| Element | Ionization energy (eV) |
|---|---|
| Sc | 6.56 |
| Ti | 6.83 |
| V | 6.75 |
| Cr | 6.77 |
| Mn | 7.43 |
| Fe | 7.90 |
| Co | 7.88 |
| Ni | 7.64 |
| Cu | 7.73 |
| Zn | 9.39 |